Computed values

Calculations on Ir4MgB4 (P42/n) with r2SCAN meta-GGA yield a density of states at the Fermi level with spin-orbit coupling of 0.46 per eV per atom and a cohesive energy including spin-orbit coupling of 6.13 eV per atom.
With r2SCAN meta-GGA, we obtain for Sc8Sb3PTe4 (R-3m) an imaginary part of the interband dielectric function at 0.5 eV of 11, an imaginary part of the interband dielectric function at 0.75 eV of 9.0, an imaginary part of the interband dielectric function at 1 eV of 8.0, an imaginary part of the interband dielectric function at 1.25 eV of 10, an imaginary part of the interband dielectric function at 1.5 eV of 10 and an imaginary part of the interband dielectric function at 2 eV of 9.5.
With PET-OMAD-S (machine-learned potential), we obtain for ordered Bi2AsSe1.5S0.5 (Cm) a formation energy of -0.24 eV per atom.
With HSE06 hybrid DFT, we obtain for ordered AgInTe0.5Se1.5 (C2) a calculated energy band gap of 0.93 eV.
With r2SCAN meta-GGA, we obtain for AgK2Sb3O9 (Pn-3) an E_above_hull of 0.0 meV atom⁻¹, a crystal binding energy relative to isolated atoms of 4.10 eV per atom, a density of 5.34 g/cm3 and a formation energy per atom including spin-orbit coupling of -1.570 eV per atom.
With HSE06 hybrid DFT, we obtain for an interstitial chlorine atom in a-Sc–O (40 at.% Sc and 60 at.% O) (site-averaged) (remark: this method missed its lab check; a learned potential made the glass; only 2 of 6 sites gave a value) a vertical charge transition level above the VBM, charge -1 to 0 of 0.13 eV and a vertical defect level below Ec, charge state -1 to 0 of 5.32 eV.
Calculations on Rh4ZrSr2Sb3 (P-4m2) with r2SCAN meta-GGA yield an avg. Im ε_inter for λ from 800 to 2500 nm of 24.
With WC, we obtain for simple cubic barium bismuthate (4 GPa) a density of states within about 0.2 eV of the Fermi energy of 0.162 states/eV per atom.
With r²SCAN+U, we obtain for FeAlB2O6 (R-3) (at T = 300 K) a cubic anharmonic force as a percentage of the harmonic force at classical thermal displacements of 12, a percent of heat-carrying phonon scattering due to four-phonon processes of 3 and a Wigner coherence term as a percentage of total κL of 1.
With r²SCAN+rVV10 with HSE06 band edges, we obtain for a sulfur-site vacancy in ordered AgInTe1.5S0.5 (C2) (at the allowed chemical potentials that minimize its formation energy) a defect formation energy with EF halfway between the VBM and CBM of 1.09 eV.
Calculations on VPuKBr6 (P-31c) with r²SCAN+U yield an average Bader charge of K of 0.87 e, an average Bader charge of Pu of 1.95 e, an average Bader charge of V of 1.37 e and an average Bader charge of Br of -0.70 e.
With SevenNet-l3i5 (machine-learned potential), we obtain for BaZrAu2Ga2 (Amm2) a mean atomic volume of 24.0 Å³ per atom.
Calculations on a-In0.35Sn0.35Mg0.3O1.525 with r²SCAN+rVV10 (remark: a learned potential made the glass) yield a vibrational specific heat (harmonic, T = 100 K) of 0.172 J/g·K, a vibrational specific heat (harmonic, T = 150 K) of 0.263 J/g·K, a vibrational specific heat (harmonic, T = 200 K) of 0.335 J/g·K, a vibrational specific heat (harmonic, T = 250 K) of 0.387 J/g·K, a vibrational specific heat (harmonic, T = 300 K) of 0.425 J/g·K and a vibrational specific heat (harmonic, T = 400 K) of 0.473 J/g·K.
With PBE+D3, we obtain for Ba3NiTa2O9 (P-3m1) (remark: of the electrons alone, at long wavelengths) a refractive index of 2.32 and a birefringence of 0.00660.
With r2SCAN meta-GGA, we obtain for a (100) slab of orthorhombic strontium plumbate (terminated by 2 O over SrO) a calculated Eg(surface) of 0.66 eV.
Calculations on PbCdSb2 (I-42d) with DFT-LDA yield a density of states within about 0.2 eV of the Fermi energy of 0.118 states/eV per atom.
Calculations on Mg2NiPt (I4/mmm) with r2SCAN meta-GGA yield an imaginary part of the interband dielectric function at 0.5 eV of 34, an imaginary part of the interband dielectric function at 0.75 eV of 38, an imaginary part of the interband dielectric function at 1 eV of 34, an imaginary part of the interband dielectric function at 1.25 eV of 26, an imaginary part of the interband dielectric function at 1.5 eV of 20 and an imaginary part of the interband dielectric function at 2 eV of 15.
With DFT-LDA, we obtain for ordered Si0.5Ge0.5 (Fmmm) (2 GPa) (remark: without LO-TO splitting) a highest Γ-point phonon frequency of 506 1/cm. Experiment gives Si0.5Ge0.5 (diamond-type random alloy, Fd-3m) a highest zone-centre phonon of 490 cm⁻¹ (film, 300 K, Raman scattering).
Calculations on CdZnTe2 (R3m) with HSE06 + SOC yield an intrinsic Seebeck coefficient at 900 K of -483 μV K⁻¹.
Calculations on MgSO4·H2O (C2/c) with r2SCAN meta-GGA yield an upper limit of the phonon spectrum of 3393 1/cm, a frequency of the uppermost LO branch as q → 0 of 3391 1/cm, an average phonon frequency of 775 1/cm, a first-moment Debye temperature of 1487 K, a widest phononic band gap of 1683 1/cm and a zero-point energy (ZPE) of 144.2 meV atom⁻¹.
Calculations on VFe (Pm-3m) with r2SCAN meta-GGA yield a vibrational free energy F_vib at T = 50 K of 39 meV atom⁻¹, a vibrational free energy F_vib at T = 100 K of 37 meV atom⁻¹, a vibrational free energy F_vib at T = 200 K of 24 meV atom⁻¹, a vibrational free energy F_vib at T = 298 K of 1 meV atom⁻¹, a vibrational free energy F_vib at T = 600 K of -112 meV atom⁻¹ and a vibrational free energy F_vib at T = 1000 K of -320 meV atom⁻¹.
Calculations on SnCeCsS4 (P21/m) with r²SCAN+rVV10 yield a number of electrons in occupied 5p states per Cs atom of 6.0, an occupied Cs 5p band center relative to the valence band maximum of -8.76 eV, a number of electrons in occupied 5d states per Ce atom of 1.6, a number of electrons in occupied 4f states per Ce atom of 1.2, an occupied Ce 4f band center relative to the valence band maximum of -0.26 eV and a number of electrons in occupied 5s states per Sn atom of 1.1.
With r2SCAN meta-GGA, we obtain for SnZn8Mg3 (P3m1) a Re εr at 633 nm wavelength of -38 and an imaginary part of the dielectric function at 633 nm of 32.
Calculations on a chlorine substitutional on oxygen in alpha-dibismuth trimolybdenum dodecaoxide (reduced coordinates (0.38, 0.21, 0.43), position 4e) with r²SCAN with HSE06 band edges (remark: further charges may be stable) yield a (+1/0) defect level above the top of the valence band of 2.86 eV and a (+1/0) defect level below the bottom of the conduction band of 0.83 eV.